First-principles data

- KMgZrF$_7$ (No. 63): a hybrid's calculation of manganese's light (HSE06 ΔSCF on r2SCAN+U's structure, scaled to measurement) Mn²⁺ photoluminescence (PL) energy 2.24 eV
- Mg$_5$S$_6$ (No. 166): a hybrid's calculation of manganese's light (HSE06 ΔSCF on r2SCAN+U's structure, scaled to measurement) Mn²⁺ photoluminescence (PL) energy 1.9 eV